Al4As3InSb2 (space group C2, no. 5), (100) surface plane, 14.1 Å film by HSE => calculated direct gap E_g,dir 1.034 eV
zinc-blende boron phosphide (space group F-43m, no. 216), +3% shear strain between [110] and [001] by HSE => calculated direct gap E_g,dir 3.934 eV, E_strained − E_unstrained 6.478 meV/atom, shear stress 5.974 GPa [experimental value: BP (F-43m): smallest direct gap 4.25 eV (film, photo- and electroreflectance)]
RbKCa2As2 (space group P4mm), on the lattice of RbKCa2P2 by HSE => calculated direct gap E_g,dir 2.486 eV
La3CuTiS7 (space group P63) by r²SCAN => calculated direct gap E_g,dir 1.847 eV
FGaMoO4 (space group P4/nmm, no. 129), at 4 GPa by HSE12s => calculated direct gap E_g,dir 5.137 eV
CdHgMgSe3 (space group Cm, no. 8) by HLE16 => calculated direct gap E_g,dir 1.662 eV
C4H12Al2B12Cl12 (space group P2_1/c, no. 14), at 1 GPa by LMBJ => calculated direct gap E_g,dir 4.233 eV
Mg2SnSiN4 (space group I-42m), -0.5% uniaxial strain along [001] by vdW-DF2 => calculated direct gap E_g,dir 2.051 eV
As4Ga2In3Sb (space group R3m, no. 160), (11-20) surface plane, 4.2 Å film by HISS => calculated direct gap E_g,dir 2.385 eV
Sc5Al3N8 (space group R-3m) by r2SCAN0 => calculated direct gap E_g,dir 3.768 eV
As2Ga4NSb (space group I-4, no. 82) by rSCAN (remark: doubtful: the gap is so narrow that the bands may be crossed or inverted) => calculated direct gap E_g,dir 0.041 eV
AlGaN4Sc2 (space group I-4, no. 82), +0.8% biaxial strain in the (001) plane by WC => calculated direct gap E_g,dir 2.844 eV
CsK2TlCl4 (space group P2/m), +2.4% biaxial strain in the (001) plane by HSE => calculated direct gap E_g,dir 5.187 eV, E_strained − E_unstrained 2.658 meV/atom, avg. in-plane stress (+ = tension) 0.493 GPa
ordered Ge0.2Si0.8C (space group Imm2, no. 44) by HSE => calculated direct gap E_g,dir 2.203 eV
AgBaScSe3 (space group P2_1/m, no. 11), +1.6% biaxial strain in the (001) plane, other dimensions held by SCAN0 => calculated direct gap E_g,dir 2.568 eV
In2Si2O7 (space group C2/m), -1.6% uniaxial strain along [010] by GW (G0W0@r2SCAN) => calculated direct gap E_g,dir 5.414 eV
TlSnGaF6 (space group P3) by DSH => calculated direct gap E_g,dir 7.184 eV
Tl2FBr (space group R-3m) by MS2 => calculated direct gap E_g,dir 2.236 eV
As4Sn3 (space group P-43m, no. 215) by B3PW91 => calculated direct gap E_g,dir 1.592 eV
CdSb2 (space group I4122), -0.75% biaxial strain in the (110) plane by MS2 (remark: doubtful: the gap is so narrow that the bands may be crossed or inverted) => calculated direct gap E_g,dir 0.273 eV
Cu2HfS2Se (space group C2/m, no. 12), (001) surface plane, 19.9 Å film by r²SCAN => calculated direct gap E_g,dir 0.772 eV
BiScO3 (space group R-3) by HSE06+D3(BJ) => calculated direct gap E_g,dir 3.496 eV
CO2 (carbon dioxide) (space group R-3m, no. 166) by r2SCAN+D3(BJ) => calculated direct gap E_g,dir 8.182 eV
RbSe2Y (space group R-3m, no. 166) by MS2 => calculated direct gap E_g,dir 3.070 eV
Ag2K2Se4Ti (space group C222, no. 21) by r²SCAN => calculated direct gap E_g,dir 1.719 eV
SbOCl (space group P4/nmm), on the lattice of GdOCl by sX-LDA => calculated direct gap E_g,dir 2.425 eV
C14H12Cl6Si2 (space group P-1, no. 2), +1.5% biaxial strain in the (001) plane, other dimensions held by B3LYP => calculated direct gap E_g,dir 5.645 eV
MgNb2O6 (magnesium niobate) (space group C2/m, no. 12) by HSE (remark: doubtful: the cells may differ in a second way, such as a distortion that only some of them made, so their differences needn't come from the stated change) => calculated direct gap E_g,dir 5.631 eV [experimental value: MgNb2O6 (Pbcn): optical gap 4.2 eV (single crystal, 15 K, optical absorption edge)]
CdCsLiTe2 (space group I-4m2, no. 119), (100) surface plane, 9.2 Å film by HSE => calculated direct gap E_g,dir 2.631 eV
Cl6CsMgRh (space group P312, no. 149) by GW (G0W0@HSE06) => calculated direct gap E_g,dir 5.095 eV
Ag2AuF6Na3 (space group C2/m, no. 12) by r²SCAN => calculated direct gap E_g,dir 2.403 eV
wolframite indium tantalate by DD-RSH-CAM => calculated direct gap E_g,dir 6.432 eV, median energy of optical excitations 10.93 eV